Calculations on h-ScN in P63/mmc (started as wurtzite) with r²SCAN yield a computed direct band gap of 1.602 eV. In the lab, ScN (rock-salt, Fm-3m) shows a smallest direct gap of 2.1 eV. With r2SCAN+rVV10, we obtain for FeOCl·2H2O in Cmc21 a ρ_calc of 2.57 g/cc, an energy above the convex hull of competing phases of 51 meV per atom and a cohesion energy of 3.84 eV atom⁻¹. Calculations on rhombohedral TlLaSe2 in R-3m with HSEsol yield a computed direct band gap of 2.58 eV, a ρ_calc of 6.69 g/cc and an energy above the convex hull of competing phases of 1 meV per atom. With PBEsol+DMFT at 600 K, we obtain for cobalt chromite spinel (double counting: following, kelvin: 600) a magnetic-ion contribution to the states at the poorer edge of the DMFT gap (0 if there is no gap or a wide band sets it) of 38 % and an average long-lived magnetic moment of the Co atoms from DMFT of 2.9 μ_B. With r2SCAN+rVV10, we obtain for KNa5H5F in Pmmn a net magnetic moment μ of 0.00 μB/atom. Calculations on Si: silicon with 3 P added and 4 Si removed, in charge state +1, structure 4ed56d with r²SCAN yield a relative energy (starting structure = 0) of -1.98 eV. With r2SCAN+rVV10, we obtain for cubic BaSrBi6 in Fm-3m a solar absorptance αs (flat surface) of 24 % and a plasmonic quality factor −ε1/ε2 at 800 nm of 0.97. With PBE, we obtain for double perovskite strontium copper tungstate a ρ_calc of 6.73 g/cc, an energy above the convex hull of competing phases of 57 meV per atom and a cohesion energy of 5.63 eV atom⁻¹. With HSE06@PBE, we obtain for ZnCO3 in R-3c (on the lattice of CdCO3) a computed direct band gap of 5.111 eV. Calculations on Th2ScB6C3 in P6/mmm with r²SCAN yield a bandwidth of hyperbolic dispersion of 0.00 eV, a CIELAB chroma C*ab of 6, a L* of 70, a redness (a*) of -3, a CIELAB b* of 6 and a lowest principal plasma energy of 4.29 eV. Calculations on monoclinic Zr2SnO5 in P21/c with HSE06 yield a computed energy gap of 1.79 eV. Calculations on orthorhombic potassium dihydrogen phosphate in Fdd2 with r2SCAN, static, by perturbation theory yield a powder-averaged static SHG coefficient of 0.34 pm/V and a maximum static SHG coefficient for parallel polarizations of 0.57 pm/V. Calculations on LiFeF6 in P42nm with r2SCAN+U yield a ρ_calc of 3.20 g/cc and an energy above the convex hull of competing phases of 9 meV per atom. Calculations on trigonal Li3Mg3As2P in P3m1 with r²SCAN yield a net magnetic moment μ of 0.00 μB/atom. Calculations on tetragonal BAl2As2Sb in I-4m2 with PBE yield an E_f of 0.04 eV atom⁻¹. With r²SCAN, we obtain for tetragonal RhBe2 in I4/mmm a net magnetic moment μ of 0.00 μB/atom. Calculations on 4H-tin diselenide with r2SCAN with spin-orbit coupling yield a r2SCAN spin splitting at the valence band maximum of 3 meV, a r²SCAN spin-splitting energy ΔE at the CBM of 3 meV, a r2SCAN Rashba coefficient αR at the CBM of 0.16 eV Å, a fraction of the CBM spin texture along a single axis (r2SCAN) of 99 % and a valley splitting energy at the top of the valence band with the r2SCAN meta-GGA of 3 meV. Calculations on TiSiO4 in P-6m2 (+1% uniaxial strain along [11-20], other dimensions held) with PBE yield a lowest Γ-point phonon frequency excluding acoustic modes (imaginary reported as negative) of 21.70 cm⁻¹, a direction-averaged optical dielectric constant of 2.602 and a long-wavelength refractive index n∞ averaged over polarisation directions of 1.613. Calculations on trigonal Li7Mn4N8 in P3m1 (double counting: following, kelvin: 600) with PBEsol+DMFT at 600 K, paramagnetic yield a DMFT spectral gap in the paramagnetic state of 0.0 eV, a maximum persistent local moment μ_loc (one Cartesian component, paramagnetic DMFT) of 2.8 μ_B and a largest instantaneous local magnetic moment along one axis from DMFT of 3.13 μ_B. Calculations on hexagonal lanthanum iodide in P63/m with PBEsol (remark: without LO-TO splitting) yield a highest-frequency Γ mode without LO–TO splitting of 122 cm⁻¹. With HSE06, we obtain for hexagonal KBeP in P-6m2 a computed energy gap of 1.88 eV. With r²SCAN, we obtain for orthorhombic Hf2Ti3Ni2Os3 in Immm a ρ_calc of 12.99 g/cc, an energy above the convex hull of competing phases of 31 meV per atom, a cohesion energy of 6.70 eV atom⁻¹ and an electronic density of states at the Fermi level N(EF) of 0.35 per eV per atom. With r2SCAN+rVV10, we obtain for hexagonal ScCuSn in P63mc an E_f of -0.61 eV atom⁻¹. Calculations on orthorhombic Ac2MgO4 in Cmce with PBEsol yield a CBM effective mass of 0.56 m_e. Calculations on Na3OCl in Pm-3m (+0.5% biaxial strain in the (001) plane) with PET-MAD-S 1.6 (machine-learned potential) yield a cell volume per atom of 17.9 Å³/atom. Measurements on unstrained Na3OCl (Pm-3m) find a volume of 18.18 Å³/atom (diffraction). Calculations on a sheet of cadmium oxide (isotropic in-plane strain of +2.4%) with HSE06 yield an electron affinity (EA) of 4.26 eV. Calculations on zinc telluride (under 4.5 GPa) with PBEsol yield a computed direct band gap of 1.604 eV. Experimentally, ZnTe (sphalerite, F-43m) at ambient pressure has a band gap of 2.25 eV (at Γ). Calculations on a sheet of monoclinic antimony tribromide in C2/m (1 ML) with PET-MAD-S 1.6+D3(BJ) (machine-learned potential) yield an energy of cleavage of 0.20 J/m^2. With PBEsol, we obtain for iridium ([001]–[110] shear strain: +2.25%) an e-ph coupling constant of 0.404 and an electron MFP at 300 K of 8.976 nm. As measured, unstrained Ir (Fm-3m) has an electron–phonon coupling constant of 0.34 (by McMillan's formula). With r²SCAN, we obtain for tetragonal Sm2Au2CdH2 in P4/mbm a cell volume per atom of 18.2 Å³/atom. Calculations on chalcopyrite NaPN2 in I-42d (+1.5% biaxial strain in the (001) plane) with HSE06@PBE yield a computed direct band gap of 6.266 eV. Calculations on Er2MgSe4 spinel with r2SCAN+rVV10 yield a ρ_calc of 5.92 g/cc and an energy above the convex hull of competing phases of 4 meV per atom.